Computed values

Calculations on NaSi (sodium silicide) [C2/c] with r2SCAN+SOC yield a thermoelectric power of the undoped crystal at 900 K with density-of-states scattering of -441 μV/K.
With r2SCAN+rVV10 with HSE06 band edges, we obtain for the orthorhombic FeP2(001)/rhombohedral Sr3V2O8(0001) heterojunction, lattice match 2 a valence band discontinuity ΔE_v (positive if higher in FeP2) of 2.38 eV and a conduction band discontinuity ΔE_c (positive if higher in FeP2) of -1.24 eV.
With r²SCAN, we obtain for AmRb6O6 [R-3] an absolute value of eQV_zz/h at the oxygen nucleus of 3.62 MHz and a position of the highest-frequency peak in the oxygen NQR spectrum of 1.07 MHz.
Calculations on PbFeGe3O7(OH)2·H2O [P21/m] with r2SCAN+U shifted to the HSE06 gap yield a refractive index extrapolated to infinite wavelength of 1.88, an electronic dielectric constant of 3.53, an optical constant n at 589 nm of 1.92, a zero-frequency electronic birefringence Δn(0) of 0.027, a refractive-index anisotropy at 589 nm of 0.034 and an Abbe number V_d of 32.
Calculations on In2BiLaO6 [Pmn21] ((010) plane strained biaxially by +0.5%) with GGA-PBEsol yield a maximum first-shell bond length around oxygen of 2.547 angstrom and a lattice strain perpendicular to the (010) planes of -0.509 %.
With r2SCAN+U+rVV10, we obtain for NaMn5Cl12 [C2/m] a spin splitting between the valence band edges of 1.03 eV and an absolute difference between majority- and minority-spin CBM energies of 3.50 eV.
With HSE06+D3, we obtain for InSe [R-3m] (remark: without LO-TO splitting) a top zone-centre optical mode of 230 cm⁻¹. In experiments on InSe (gamma (layered), R3m), the highest zone-centre phonon is 227 cm⁻¹ (Raman).
Calculations on InY3O [Pm-3m] with r²SCAN (remark: metallic, and in good metals electrons carry most of the heat) yield a κ_e (Wiedemann–Franz, 300 K) of 24 W m-1 K-1, a Pugh ratio (K/G) of 1.71, a longitudinal sound velocity of 5.05 km s⁻¹, a transverse sound velocity of 2.89 km s⁻¹, a mean sound speed of 3.21 km s⁻¹, a Debye characteristic temperature of 343 K and a κ_L,min of 0.77 W m-1 K-1.
With r²SCAN, we obtain for CoMoV2 [P4/mmm] a relative change in magnetic moment per unit volumetric strain, (dM/M)/(dV/V) of 1.38 and a K of 217 GPa.
Calculations on NiPt3Si4 [Pm] with PET-OMat-S (machine-learned potential) yield a bulk modulus B_0 of 170 GPa.
With r2SCAN+SOC, we obtain for Zn2MgAs2 [P-3m1] (remark: The undoped crystal's own electrons and holes change the coefficient by 10 μV/K or more up to 10¹⁹ per cm³ at 600 K and up to 10²⁰ at 900 K, and the second set's often at heavier doping and lower temperature too. Those values, of which some even have their sign reversed, hang on the gap, and on giving electrons and holes the same relaxation time. r2SCAN usually makes a gap too narrow. HSE06 gives these bands a gap of 0.58 eV) an intrinsic σ/τ at 300 K of 0.0012 ×10¹⁸ per Ω m s, an intrinsic σ/τ at 600 K of 0.17 ×10¹⁸ per Ω m s and an intrinsic σ/τ at 900 K of 1.2 ×10¹⁸ per Ω m s.
With Boltzmann equation in r2SCAN+U, we obtain for Mo3Mg2O8 [P63mc] a proportion of κ_lat carried by intermode tunnelling at 300 K calculated with r2SCAN+U of 2 %, a κ_lat anisotropy ratio (max/min) at 300 K from BTE calculations using r2SCAN with a Hubbard U correction of 1.87, a minimum over directions of the lattice thermal conductivity κ_l at 300 K from Boltzmann transport using r2SCAN with a Hubbard U correction of 12.07 W m-1 K-1, a mean relative phonon linewidth at 300 K (r2SCAN+U) of 0.8 % and an average lattice thermal conductivity at 300 K from the Boltzmann transport equation with r2SCAN+U of 19.11 W m-1 K-1.